DFT results

trigonal ordered Cd0.5Zn0.5Te [P3m1]
functional: MACE-MPA-0 (machine-learned potential)
volume: 33.2 Å³ per atom

trigonal Ti6O [P-31m]
functional: r²SCAN
volume: 15.3 Å³ per atom
observed: volume 15.43 Å³/atom (diffraction)

trigonal Be3SnS2Te2 [P3m1], at 6 GPa
functional: PET-OMat-S (machine-learned potential)
volume: 19.0 Å³ per atom

CoNiPd4 [Cmmm]
functional: r²SCAN
volume: 13.8 Å³ per atom

Ti2RhSi2 [C2/m]
functional: r²SCAN
volume: 14.8 Å³ per atom

hexagonal Hf2TaB6 [P6/mmm]
functional: r²SCAN
volume: 9.6 Å³ per atom

monoclinic Rb3UI2Cl6 [C2/m]
functional: r2SCAN+U
volume: 40.0 Å³ per atom

Ta3W5 [I-4m2]
functional: r²SCAN
volume: 16.5 Å³ per atom

monoclinic Rb3InTh2Te6 [C2/m]
functional: r2SCAN+rVV10
volume: 40.0 Å³ per atom

monoclinic Y3SnSe2 [C2/c]
functional: r2SCAN+rVV10
volume: 25.9 Å³ per atom

Ba2AsBr [R-3m]
functional: r²SCAN
volume: 38.9 Å³ per atom

Ag3NbSe2Te2 [Fmm2]
functional: PET-OMat-S (machine-learned potential)
volume: 27.2 Å³ per atom

BaCa2F6 [C2/m]
functional: r²SCAN
volume: 19.2 Å³ per atom

orthorhombic Ti5Ru6Zn [Immm]
functional: r²SCAN
volume: 14.2 Å³ per atom

tetragonal LaAgOSe [P4/nmm], -2% strain applied along the [001] axis
functional: vdW-DF2
remark: doubtful: the cell isn't fully relaxed
volume: 22.0 Å³ per atom

hexagonal Sc2N [P63mc]
functional: vdW-DF-cx
volume: 15.7 Å³ per atom

SnHf2SiO8 [P2/m]
functional: HSE
volume: 11.2 Å³ per atom

AuCd-type MoPt, -1.6% (010) biaxial strain
functional: AM05
volume: 14.5 Å³ per atom

orthorhombic In4P2AsSb [Pmm2]
functional: revTPSS
volume: 28.7 Å³ per atom

TlTiVCl6 [C2/c]
functional: r2SCAN+U+rVV10
volume: 27.4 Å³ per atom

monoclinic In2Sb [C2/m]
functional: SG4
volume: 25.9 Å³ per atom

monoclinic K2SrV3F12 [C2/m]
functional: r2SCAN+U
volume: 16.3 Å³ per atom

rhombohedral NaIn2PuBr6 [R3]
functional: r2SCAN+U
volume: 35.9 Å³ per atom

orthorhombic Cr3Co5 [Cmmm]
functional: r²SCAN
volume: 11.6 Å³ per atom